First-principles data

Within PBEsol+DMFT, the tantalum niobium vanadium nitride Ta2NbV2N5 [P3m1, #156] is found to have a Sommerfeld parameter γ of 1.62 mJ/(mol K²). Within PBEsol+DMFT, the Ti-Ir-Co compound Ti4IrCo [P4/mmm, #123] is found to have a Sommerfeld parameter γ of 11.442 mJ/(mol K²). Experiment gives V (Im-3m) a Sommerfeld coefficient of 9.8 mJ/(mol K²) (bcc). Within PBEsol+DMFT, bcc V is found to have a Sommerfeld parameter γ of 5.553 mJ/(mol K²). Measurements on Ni3In (P63/mmc) find a Sommerfeld coefficient of 51.6 mJ/(mol K²) (with the phonons' share taken from Ni₃Sn, at a low temperature, from the heat capacity, on a sintered polycrystal). D019 Ni3In (+3% biaxial strain parallel to (11-20)) was studied in PBEsol+DMFT, where its Sommerfeld parameter γ equals 25.840 mJ/(mol K²). Within PBEsol+DMFT, the lanthanum cobalt platinum silicide La2Co7PtSi2 [C2/m, #12] is found to have a Sommerfeld parameter γ of 110.94 mJ/(mol K²). Within PBEsol+DMFT, the hafnium tungsten niobium silicide HfW2NbSi4 [Pmm2, #25] is found to have a Sommerfeld parameter γ of 9.904 mJ/(mol K²). Within PBEsol+DMFT, TiRh3In2 [P4/mmm] is found to have a Sommerfeld parameter γ of 6.918 mJ/(mol K²). the Mo-Ir-Ni-Zn compound MoIrNiZn [I-4m2, #119] (in the unit cell of TaIrNiZn) was studied in PBEsol+DMFT, where its Sommerfeld parameter γ equals 14.356 mJ/(mol K²). the cesium vanadium telluride CsVTe3 [C222_1, #20] (in the unit cell of CsVSe3) was studied in PBEsol+DMFT, where its Sommerfeld parameter γ equals 3.700 mJ/(mol K²). Within PBEsol+DMFT, the silver nickel oxide AgNiO2 [C2/m, #12] is found to have a Sommerfeld parameter γ of 8.048 mJ/(mol K²). In the lab, NbSe2 (2H, P63/mmc) shows a Sommerfeld coefficient of 18.51 mJ/(mol K²). the niobium selenide NbSe2 [R3m, #160] was studied in PBEsol+DMFT, where its Sommerfeld parameter γ equals 5.919 mJ/(mol K²). Within PBEsol+DMFT, the Ir-Co-Ni compound Ir2Co3Ni3 [Pmm2, #25] (superlattice with 1/1 periodicity) is found to have a Sommerfeld parameter γ of 104.00 mJ/(mol K²).